{"compound": "NbMg14Y", "space_group": "Amm2, No. 38", "method": "r²SCAN", "field gradient Vzz (Y) [×10²¹ V/m²]": 2.69, "field gradient's asymmetry (Y)": 0.66, "field gradient Vzz (Nb) [×10²¹ V/m²]": 3.30, "field gradient's asymmetry (Nb)": 0.30, "quadrupole coupling size (Nb) [MHz]": 25.6, "highest NQR line (Nb) [MHz]": 4.23}
{"compound": "NiCu5", "space_group": "C2/m", "method": "r²SCAN", "volume [Å³ per atom]": 11}
{"compound": "InNd4SbS9", "space_group": "P4_32_12, No. 96", "method": "revPBE+D3", "lattice constant a [Å]": 9.998, "lattice constant c [Å]": 27.740, "expt.": "a = 10.072, c = 27.829 Å (293 K, diffraction)"}
{"compound": "tetragonal dimagnesium titanate(001) slab", "method": "r²SCAN", "remark": "may be polar", "surface energy [J/m²]": 2.0}
{"compound": "CuMoO4", "space_group": "Cmmm, No. 65", "method": "PBEsol+SOC", "density of states within about 0.2 eV of the Fermi level [states/eV per atom]": 0.334, "largest spin moment on one atom [μB]": 0.198, "largest orbital moment on one atom, in size [μB]": 0.013}
{"compound": "RuMoNb6", "space_group": "Pm-3, No. 200", "method": "r²SCAN", "electrons per atom (filled shells, Nb 4d)": 4.2, "band centre from the Fermi level (filled shells, Nb 4d) [eV]": -1.98, "electrons per atom (filled shells, Mo 4d)": 5.2, "band centre from the Fermi level (filled shells, Mo 4d) [eV]": -1.87, "electrons per atom (filled shells, Ru 4d)": 7.2, "band centre from the Fermi level (filled shells, Ru 4d) [eV]": -2.45}
{"compound": "ZnIr2Sc", "space_group": "P4/mmm, No. 123", "method": "r²SCAN", "formation energy [eV per atom]": -0.7}
{"compound": "Rh4O3", "space_group": "I4_1/amd, No. 141", "method": "r²SCAN", "formation energy [eV per atom]": -0.4}